Calculated properties

HSE06 predicts that Y₃Ga [Pm-3m] has a DOS near E_F (about ±0.2 eV) of 0.969 states/eV per atom and an average v_F of 3.646 10⁵ m/s.

r2SCAN+rVV10 predicts that C₁₂H₁₆N₄Na [C2/c] has a 11 component of the elastic stiffness tensor in Voigt notation of 17.0 GPa, a 12 component of the elastic stiffness tensor in Voigt notation of 9.8 GPa, a 13 component of the elastic stiffness tensor in Voigt notation of 9.9 GPa, a 22 component of the elastic stiffness tensor in Voigt notation of 18.8 GPa, a 23 component of the elastic stiffness tensor in Voigt notation of 8.9 GPa and a 33 component of the elastic stiffness tensor in Voigt notation of 14.2 GPa.

r2SCAN predicts that YbHg₃ [P6₃/mmc] has a maximum ρλ over the transport axes of 12.9 ×10⁻¹⁶ Ω m².

r2SCAN+rVV10 shifted to the HSE06 gap predicts that Cs₂LiPaSe₄ [P2/m] has a calculated absorption threshold measured from the band-gap energy of 0.21 eV, a direct absorption onset at α = 10 μm⁻¹ of 2.71 eV, a 589 nm absorption coefficient due to k-conserving transitions of 0.00 per μm and a theoretical maximum power conversion efficiency of a 0.5 μm thick solar cell from direct absorption of 13.4 %.

r2SCAN predicts that moissanite-6H (SiC) (under biaxial strain of +1% in the (11-20) plane) has a static relative permittivity of 10.0. In the lab, unstrained SiC (6H, P63mc) shows a static permittivity of 10 (300 K).

PBEsol gives LuSc₃S₄F₄ [I4mm] a hole effective mass m_h* harmonically averaged over directions of 0.485 m_e, a G_VRH of 64.25 GPa, a Hill Young's modulus E_H of 164.7 GPa, a maximum zone-centre phonon frequency ω_max of the modelled cell of 426.2 cm^-1, a mixing energy relative to ScSF and LuSF in the P4/nmm structure of 9.914 meV atom⁻¹ and an isotropic Poisson ratio (VRH) of 0.282.

r2SCAN predicts that Ti2Ni9Cu [P4/mmm] has a wavelength of the dip in R(λ) of 520 nm and a reflectivity at the dip of 62 %.

PBEsol+D3(BJ) predicts that Mg₃Ga(111) surface [Pm-3m] (slab thickness = 12.5 Å) has a WF of 3.80 eV.

r2SCAN+rVV10 gives K₂PuBr₄Cl₂ [C2/m] an electron effective mass for density of states calculations of 10 m_e, a conduction-band effective DOS at 300 K of 7.9e+20 cm^-3, an E(next same-spin CB) − E(lowest CB) of 0.15 eV, an exchange splitting between the conduction band minima of the two spin channels of 1.10 eV, an effective mass of a hole (m*_h) of 4.1 m_e and a DOS effective mass m*_DOS (holes) of 5.6 m_e.

HSE06 predicts that a substitutional Al impurity at the Mg site in Mg₄TiN₄ [P-1] (on the 2i (0.25, 0.74, 0.5) site) has a (+/0) CTL above the VBM of 2.74 eV and a (+/0) CTL below the CBM of 0.04 eV.

r2SCAN predicts that HfTa5Nb4 [P4/mmm] has a lightness (L*) of 73, an a* value of 7, a CIELAB b* (+ yellow, − blue) of -1 and a colour coordinate C* (CIELAB) of 7.

r2SCAN gives Y₂In₃Ga₃N₈ [P3m1] a lowest zone-center optical phonon frequency (negative if imaginary) of 29.77 cm^-1.

r2SCAN predicts that BaMg₃Ni [Pm-3m] has a zz component of the Ba electric-field-gradient tensor in its principal axis system of 0.00 ×10²¹ V/m², a zz component of the Mg electric-field-gradient tensor in its principal axis system of -2.93 ×10²¹ V/m², an electric field gradient asymmetry η at the magnesium nucleus of 0.00, an unsigned quadrupole coupling constant (QCC) of Mg of 14.1 MHz, a maximum magnesium nuclear quadrupole resonance (NQR) frequency of 4.23 MHz and a zz component of the Ni electric-field-gradient tensor in its principal axis system of 0.00 ×10²¹ V/m².

r2SCAN gives LiTbGe [P-62m] a Fermi-level density of states of 0.037 per eV per atom.

r2SCAN predicts that triclinic CuWO₄ (at 1.5 GPa) has a cell volume per atom of 11.0 Å^3/atom. When CuWO4 (P-1) at ambient pressure is measured, the volume is 11.02 Å³/atom (diffraction).

r2SCAN with HSE06 band edges gives a substitutional C impurity at the O site in CaPdP₂O₇ [Imma] (on the 16j site with fractional coordinates 0.22, 0.14, 0.44) (remark: further charges may be stable) a 300 K emission peak width (FWHM) for capture of a VBM hole by the -1 charge state of 0.59 eV.

HSE06 gives Cd10P2O4S9F4 [P1] a calculated bandgap of 2.27 eV.

r2SCAN predicts that a neutral Hf antisite on the Ir site in ScHfIrPd [F-43m] (32-site supercell) has a DOS near E_F (about ±0.4 eV) of 0.735 states/eV per atom.

r2SCAN + spin-orbit coupling predicts that Fe6CoPt5 [Immm] has a MAE/V of 5.52 MJ/m³, a magnetic anisotropy energy (MAE) of 0.80 meV per magnetic atom, a μ₀H_a of 8.6 T, a magnetic hardness parameter of 1.63, an upper bound on (BH)_max of 518 kJ/m³ and a spin magnetisation of 1.61 T.

r2SCAN+U gives K3WF7 [Cm] an abs(m_spin) on W (SOC) of 0.98 Bohr magnetons and a spin contribution to the total magnetic moment with SOC of 1.97 μB per formula unit.

r2SCAN+rVV10 predicts that BiN₂F₅ [Immm] has a cell volume per atom of 17.1 Å^3/atom.

r2SCAN predicts that MnTi₂Se₂S₂ [C2/m] has a local magnetic moment on Mn of 4.15 Bohr magnetons, a local magnetic moment on Ti of -0.60 Bohr magnetons and a local magnetic moment on Se of 0.06 Bohr magnetons.

HSE06 predicts that MnNi5 [Cmmm] (+2.25% shear strain between [100] and [010]) has a calculated bandgap of 0.00 eV.

r2SCAN gives K2Be5As4 [Cmcm] a zz component of the K electric-field-gradient tensor in its principal axis system of 2.46 ×10²¹ V/m², an electric field gradient asymmetry η at the potassium nucleus of 0.24, an unsigned quadrupole coupling constant (QCC) of K of 3.58 MHz and a maximum potassium nuclear quadrupole resonance (NQR) frequency of 1.81 MHz.

HSE06 gives Na₂SrNpF₈ [I-4m2] a calculated smallest direct band-gap energy E_g,dir of 4.14 eV.

r2SCAN gives Ta₃C₂P [P6₃/mmc] an avg. Bader vol. (Ta) of 11.5 Å³, an avg. Bader vol. (C) of 11.7 Å³ and an avg. Bader vol. (P) of 17.4 Å³.

r2SCAN predicts that Cu₃Ag₃Al₂ [Pmm2] (1/1 SL) has an avg. distance from Ag to its 12 NNs of 2.748 Å.

r2SCAN gives ScInTeO6 [P312] a cell volume per atom of 12.1 Å^3/atom.

r2SCAN predicts that Sm₂Mo₄O₁₅ [P-1] (remark: 4f levels left out) has an E above hull of 0.0 meV atom⁻¹ and a ρ_calc of 4.74 g/cc.

r2SCAN gives Cs₂CO₃ [Pnma] an E_form of -1.88 eV/atom. As measured, Cs2CO3 (P21/c) has a formation enthalpy of -1139.7 kJ/mol (298 K).

r2SCAN+SOC gives LaRhGa₄Si₂ [P4/mmm] a calculated bandgap of 0.00 eV.

HSE06 predicts that Ir substituting for Ru in Na4RuH6 [R-3c] (1 in 4) (remark: doubtful: it includes the strain energy of another functional's geometry) has a substitutional energy of 0.75 eV.